Simulation summary

crystal	symmetry	case	method	remark	result	experiment
BeCu2GeS4	Fmm2, No. 42	-	B3PW91	-	computed band gap Eg 2.02 eV	-
BaRu2O8	C2/m	-	r2SCAN	-	compression modulus 31 GPa	-
Co7Ni5	Pmm2, No. 25	+3% uniaxial strain along [001], other dimensions held	HSE06	doubtful: the cell isn't fully relaxed	N(E) within ~0.4 eV of EF 0.315 states/eV per atom; near-EF spin polarization -29.87 %; largest on-site spin moment 2.267 μB; strain energy -21.00 meV/atom; σ_uniaxial (tensile > 0) 2.950 GPa	-
Sr2MnPdO6	R-3	-	r²SCAN+U shifted to the HSE06 gap	-	computed E_onset − Eg 0.16 eV; direct absorption edge (α = 10 μm⁻¹) 1.12 eV; linear absorption coefficient (direct transitions, 589 nm) 50 per μm; ideal solar cell efficiency for a 0.5 μm thick absorber with direct absorption only 25.7 %	-
zinc-blende CdTe	F-43m	vacancy of Te next to interstitial H	HSE06	-	net magnetic moment of the defect with charge +3 0 μB; net magnetic moment of the defect with charge +1 0 μB; net magnetic moment of the defect with charge -1 0 μB	-
ScNiRuIn	Pmmm, No. 47	-	r2SCAN	-	ρλ along the worst axis 39.3 ×10⁻¹⁶ Ω m²	-
Sc6GaSi2	Immm, No. 71	-	r2SCAN	-	per-atom electron population of the occupied Sc(3d) states 1.9; Sc 3d-band center vs. EF (occupied states) -1.44 eV; per-atom electron population of the occupied Ga(4s) states 1.3; Ga 4s-band center vs. EF (occupied states) -6.41 eV; per-atom electron population of the occupied Ga(4p) states 2.8; Ga 4p-band center vs. EF (occupied states) -2.05 eV	-
MgCdAs4	F222, No. 22	-	r2SCAN	-	compression modulus 43 GPa	-
Ti3Sn7O20	Cmmm, No. 65	-	r2SCAN	-	static εr 21.7	-
4H-Cu	-	-	GFN1-xTB (tight binding)	-	average volume per atom 14.0 Å3/atom	Cu (Fm-3m): volume 11.81 Å³/atom (diffraction)
Y2NpN4	Pbam, No. 55	-	r²SCAN shifted to the HSE06 gap	-	computed E_onset − Eg 0.71 eV; direct absorption edge (α = 10 μm⁻¹) 3.50 eV; linear absorption coefficient (direct transitions, 589 nm) 0.00 per μm; ideal solar cell efficiency for a 0.5 μm thick absorber with direct absorption only 5.2 %	-
Ag3Au4Al2	C2/m, No. 12	-	r2SCAN	-	volume-normalized absorption cross section of a small nanosphere in water (400–700 nm) 21 μm²/μm³; volume-normalized absorption cross section of a small nanosphere in water (700–1350 nm) 2.6 μm²/μm³	-